r²SCAN predicts that Ti3WGa2 (space group P4/mmm) has a mean Ti Bader volume of 11.1 Å3, a mean W Bader volume of 22.0 Å3 and a mean Ga Bader volume of 19.7 Å3. r²SCAN predicts that Sc3Hf2NbN6 (space group C2/m) has a theoretical band gap of 0.00 eV. r²SCAN gives Ta10Ga6B (space group P-31m) a Fermi-level density of states of 0.51 per eV per atom. Experiment gives Fe2SiO4 (Pnma) a shear modulus of 50.8 GPa (fayalite, single crystal, 300 K, Hashin-Shtrikman average of single-crystal moduli, resonance) and a Young's modulus of 141 GPa (296 K, from the bulk modulus and Poisson's ratio measured by Chung). r²SCAN+U predicts that Fe2SiO4 (space group Pnma) has a shear modulus G of 46 GPa and a tensile modulus of 124 GPa.